Q: What does DFT-PBEsol give for Y₆Sb₅Se in C2/m?
A: The density of states within about 0.4 eV of the Fermi energy is 0.233 states/eV per atom.

Task: estimate the r2SCAN+rVV10 result for a (0001)-oriented Hf₃TeS₅ surface in P31m.
Answer: surface energy per unit area 0.13 J m-2

Q: What does MACE-MPA-0 (machine-learned potential) give for strontium orthogermanate (Sr₂GeO₄) in P2₁/m (under 4 GPa)?
A: The average volume per atom is 15.4 Å3/atom.

Q: What does r2SCAN+rVV10 give for ordered Mg₀.₅Cd₀.₅Te₀.₇₅Se₀.₂₅ in P4̄m2?
A: The theoretical bandgap energy is 1.74 eV.

Task: estimate the DFT (r2SCAN) result for Ga₂GeTe in I4̄2d (under 4 GPa).
Answer: lowest zone-centre optic mode frequency (negative when imaginary) 54.65 cm^-1

Task: estimate the DFT (r2SCAN) result for Mg₄Rh₂In₃ in C2/m.
Answer: Bader partial charge averaged over Mg sites 1.52 e, Bader partial charge averaged over Rh sites -2.06 e and Bader partial charge averaged over In sites -0.65 e

Task: estimate the DFT (r2SCAN) result for RhPtZn in Cm.
Answer: spectral width of the indefinite-permittivity range 0.00 eV and mean interband ε″ (800–2500 nm) 57

Task: estimate the DFT (r2SCAN) result for CsCl-type AuZn.
Answer: pressure coefficient of the highest-frequency mode 3.4 cm-1/GPa, −∂ln ν/∂ln V for the topmost phonon mode 3.40, minimum mode Grüneisen parameter for frequencies at or above 50 cm-1 3.4 and K 136 GPa
In the lab, it shows a bulk modulus of 138.4 GPa (single crystal, from measured elastic constants).

Q: What does r2SCAN+rVV10 give for PbAt₂ in R3̄m?
A: The basal-plane hole effective mass is 0.90 m₀ and the effective hole mass along the crystallographic c axis is 0.46 m₀.

Q: What does DFT (r2SCAN) give for Sm₃(BO₃)S₃ in P1̄ (remark: 4f moments left out)?
A: The net spin moment is 0.00 μ_B/atom.

Task: estimate the DFT (r2SCAN) result for ordered Zr₀.₅Ti₀.₅PdSn in Pm.
Answer: theoretical direct band gap with SOC 0.52 eV

Q: What does DFT (r2SCAN) give for anti-post-perovskite V₃PN?
A: The reflectivity at 450 nm is 54 %, the reflectivity at 550 nm is 62 %, the reflectivity at 633 nm is 64 % and the reflectivity at 650 nm is 64 %.

Q: What does hybrid DFT (HSE06) give for an Al_Ti center in Ca₂TiO₄ in Pnma (remark: further charges may be stable)?
A: The donor level (+/0) above Ev is 0.78 eV, the donor level (+/0) below Ec is 5.05 eV, the acceptor level (0/−) above Ev is 1.32 eV and the acceptor level (0/−) below Ec is 4.51 eV.

Q: What does DFT (r2SCAN) give for Ti₃RuIr₂ in P4/mmm?
A: The average Bader volume of Ti is 9.0 Å³, the average Bader volume of Ru is 19.0 Å³ and the average Bader volume of Ir is 21.3 Å³.

Task: estimate the DFT (r2SCAN) result for Sc2RuAuC in P4/mmm.
Answer: imaginary part of the interband dielectric function at 3 eV 9.6 and imaginary part of the interband dielectric function at 5 eV 11

Q: What does r2SCAN+rVV10 give for AgSb2TeS3 in R-3m?
A: The reflectivity at 450 nm is 44 %, the reflectivity at 550 nm is 41 %, the reflectivity at 633 nm is 40 % and the reflectivity at 650 nm is 39 %.

Q: What does DFT (r2SCAN) give for RbSr₂IrO₅ in Immm?
A: The spacing between the uppermost valence band and the next one of like spin is 0.00 eV.

Q: What does r2SCAN+rVV10 give for AgZnInTe₃ in Cm?
A: The average on-site harmonic force constant for silver is 54 N/m, the average on-site harmonic force constant for zinc is 81 N/m, the average on-site harmonic force constant for indium is 115 N/m and the average on-site harmonic force constant for tellurium is 113 N/m.

Task: estimate the r2SCAN+rVV10 result for SrBi₂O₄ in R3̄m.
Answer: theoretical single-layer band gap 3.29 eV, theoretical smallest direct gap of the isolated layer 3.59 eV and theoretical SOC-included band gap Eg of the monolayer 3.08 eV

Q: What does r2SCAN+rVV10 give for TlAg2SbCl6 in R-3?
A: The formation energy relative to the convex hull is 66 meV per atom, the cohesive energy is 2.83 eV atom⁻¹, the ρ_calc is 4.49 g/cm³ and the ΔHf (incl. SOC) is -0.871 eV atom⁻¹.

Task: estimate the DFT (r2SCAN) result for Ba₂PdPt in P2₁/m.
Answer: stiffness matrix element C46 -1.0 GPa

Task: estimate the DFT (r2SCAN) result for CaNiSn in P4/nmm.
Answer: lowest zone-centre optic mode frequency (negative when imaginary) 29.77 cm^-1

Q: What does r2SCAN with HSE06 band edges give for a Mg_Cu center in chalcopyrite copper aluminum disulfide in I4̄2d?
A: The transition level (+/−) above Ev is 2.60 eV and the transition level (+/−) below Ec is 0.56 eV.

Task: estimate the r2SCAN+D3(BJ)-ATM result for LaGaOS₂ in Pbcm.
Answer: average high-frequency dielectric constant 6.283 and mean long-wavelength refractive index 2.507

Q: What does DFT (LDA) give for face-centered cubic gold ((111) in-plane biaxial strain of +3%)?
A: The in-plane ρλ product is 8.478 10⁻¹⁶ Ω m², the bulk resistivity × MFP, c direction is 8.307 10⁻¹⁶ Ω m² and the average in-plane stress (tensile positive) is 4.392 GPa.

Task: estimate the DFT (r2SCAN) result for phe-beryllium phosphorus nitride (calculated at 300 K).
Answer: lattice contribution to the thermal conductivity parallel to a 79 W/(m·K), b-axis lattice thermal conductivity 79 W/(m·K) and κL,c 120 W/(m·K)

Task: estimate the r2SCAN shifted to the HSE06 gap + spin-orbit coupling result for Zn₃I₂Cl₄ in P4̄m2.
Answer: theoretical absorption threshold measured from the band-gap energy 0.81 eV, E_onset (direct absorption, α = 10/μm) 5.07 eV, coefficient of direct absorption for 589 nm light 0.00 per μm and η_max of an ideal 0.5 μm thick solar cell (direct transitions only) 3.0 %

Q: What does r2SCAN+rVV10 give for RbTlS2 in I4/mcm?
A: The average Bader volume of Rb is 25.0 Å³, the average Bader volume of Tl is 23.0 Å³ and the average Bader volume of S is 31.0 Å³.

Task: estimate the hybrid DFT (HSE06) result for Ca₂MgO₂Br₂ in I4/mmm.
Answer: theoretical bandgap energy 5.53 eV

Q: What does hybrid DFT (HSE06) give for In₂CrF₆ in P1̄?
A: The electronic dielectric constant is 3.02, the refractive index is 1.74, the Δn is 0.198, the sub-bandgap reflectance is 0.072 and the high-frequency polarizability α∞ is 12.1 Å³ per formula unit.

Task: estimate the DFT (r2SCAN) result for V3MnRh4 in Pmc21.
Answer: average Bader volume of V 9.7 Å³, average Bader volume of Mn 10.5 Å³ and average Bader volume of Rh 17.4 Å³

Q: What does DFT (r2SCAN) give for a (101)-oriented SrPdGe₃ surface in I4mm (top layer half a layer of Sr, then Ge)?
A: The mean specific surface energy is 0.88 J m-2 and the half the trace of the mean surface stress tensor (tensile positive) is 1.2 N/m.